rutile-type O₂Si was studied in GGA-PBEsol, where its cell volume per atom equals 7.9 Å³ per atom. Experiment gives it a volume of 7.75 Å³/atom (diffraction).
GeMgY (P6₃/mmc) was studied in PET-OMat-S (machine-learned potential), where its cell volume per atom equals 21.8 Å³ per atom.
w-InN (at 1.5 GPa) was studied in AM05, where its cell volume per atom equals 15.4 Å³ per atom. In experiments on InN (P63mc) at ambient pressure, the volume is 15.39 Å³/atom (diffraction).
Within GGA-PBEsol, TaNbMo2 (P2/m) is found to have a cell volume per atom of 16.3 Å³ per atom.
KIn2NbS4 (I-42m) was studied in r²SCAN, where its cell volume per atom equals 28.0 Å³ per atom.
Within DFT-LDA, half-Heusler PtSbY (at 2 GPa) is found to have a cell volume per atom of 22.3 Å³ per atom. In experiments on PtSbY (F-43m) at ambient pressure, the volume is 23.05 Å³/atom (diffraction).
Au2Bi (Fd-3m) was studied in r²SCAN, where its cell volume per atom equals 21.5 Å³ per atom. When it is measured, the volume is 20.87 Å³/atom (diffraction).
MgO (Fm-3m) was studied in LAK, where its cell volume per atom equals 9.3 Å³ per atom. In experiments on it, the volume is 9.31 Å³/atom (296 K, diffraction).